{"compound": "VNbC", "space_group": "P3m1", "method": "DFT (PBEsol)", "lowest Γ-point phonon frequency excluding acoustic modes (imaginary reported as negative) [cm^-1]": 183.2}
{"compound": "L12 Co3Ti", "space_group": "Pm-3m", "method": "DFT (r2SCAN)", "volumetric mass density [g/cm3]": 8.08, "cohesive energy per atom [eV per atom]": 4.88, "total density of states (TDOS) at EF [per eV per atom]": 0.85}
{"compound": "AlIn2N3", "space_group": "I-4m2", "method": "DFT (PBEsol)", "cell volume per atom [Å3/atom]": 14}
{"compound": "Cl6CuLiRb2", "space_group": "P-3m1", "method": "r²SCAN+rVV10", "largest site-resolved magnetic moment [Bohr magnetons]": 0.81, "Js [T]": 0.00, "energetic preference for ferromagnetism over the lowest-lying alternative ordering [meV per magnetic atom]": -24}
{"compound": "Cs3I9Sb2", "space_group": "R3m", "method": "r²SCAN+rVV10", "remark": "without LO-TO splitting", "highest Γ-point phonon frequency [cm^-1]": 171, "lab value": "Cs3I9Sb2 (layered polymorph, P-3m1): highest zone-centre phonon 166.3 cm⁻¹ (powder, 300 K, Raman spectroscopy)"}
{"compound": "low-temperature Ir2LaSi2", "method": "PET-OMAD-S (machine-learned potential)", "arithmetic mean of the Voigt and Reuss shear moduli [GPa]": 103.0, "Hill-averaged Young's modulus [GPa]": 252.7, "C11 [GPa]": 294.5, "C12 [GPa]": 124.8, "C13 [GPa]": 87.32, "C33 [GPa]": 221.9}
{"compound": "F6FeNaSr", "space_group": "P2_12_12_1", "method": "r²SCAN+U", "remark": "the magnetic order is undecided", "largest site-resolved magnetic moment [Bohr magnetons]": 4.08, "Js [T]": 0.45, "energetic preference for ferromagnetism over the lowest-lying alternative ordering [meV per magnetic atom]": 0.0}
{"compound": "AlB5P6", "space_group": "Amm2", "system": "at 3 gigapascals", "method": "r²SCAN+rVV10", "remark": "doubtful: the gap is so narrow that the bands may be crossed or inverted", "computed minimum direct energy gap [eV]": 0.557}
{"compound": "BaCu2Ga", "space_group": "R-3m", "method": "phonons alone in PBEsol, at 300 K", "electron mean free path λ (300 K) [nm]": 6.0}
{"compound": "BrGd2O2", "space_group": "I4/mmm", "method": "r²SCAN+rVV10", "largest site-resolved magnetic moment [Bohr magnetons]": 6.94, "Js [T]": 0.00, "energetic preference for ferromagnetism over the lowest-lying alternative ordering [meV per magnetic atom]": -14.2}
{"compound": "SrGaAl2As", "space_group": "P3m1", "system": "(11-20) surface, 4.2 Å film", "method": "DFT (r2SCAN)", "average nearest-neighbour interatomic distance [Å]": 2.622, "distance between the top and bottom atomic planes of the slab [Å]": 2.816, "smallest interatomic separation [Å]": 2.459}
{"compound": "α-LiAlO2", "space_group": "R-3m", "system": "-0.8% biaxial strain in the (11-20) plane", "method": "rigid-ion Morse (force field)", "E_strain [meV atom⁻¹]": 1.197, "half-trace of the in-plane stress tensor (compression negative) [GPa]": -3.059}
{"compound": "AsTeU", "space_group": "P4/nmm", "method": "r²SCAN+rVV10", "volumetric mass density [g/cm3]": 9.46, "E_hull (compound itself excluded from the hull) [meV atom⁻¹]": 9, "cohesive energy per atom [eV per atom]": 4.84, "total density of states (TDOS) at EF [per eV per atom]": 0.77, "lab value": "AsTeU (UGeTe type, I4/mmm): density 9.836 g/cm³ (X-ray diffraction)"}
{"compound": "GeSb2Te4", "system": "nanosheet", "method": "DFT (PBEsol)", "computed minimum direct energy gap [eV]": 0.522}
{"compound": "delafossite CuAlO2", "space_group": "R-3m", "method": "DFT (r2SCAN)", "unit-cell edge length a [Å]": 2.843, "unit-cell edge length c [Å]": 16.97, "volumetric mass density [g/cm3]": 5.137, "average nearest-neighbour interatomic distance [Å]": 1.875, "mean Al–neighbor distance (6 nearest neighbors) [Å]": 1.903, "lab value": "a = 2.856, c = 16.94 Å (295 K, powder X-ray diffraction), density 5.06 g/cm³ (delafossite)"}
{"compound": "Zr5Sb3", "space_group": "P63/mcm", "system": "no spin", "method": "r²SCAN+rVV10", "cell volume per atom [Å3/atom]": 22}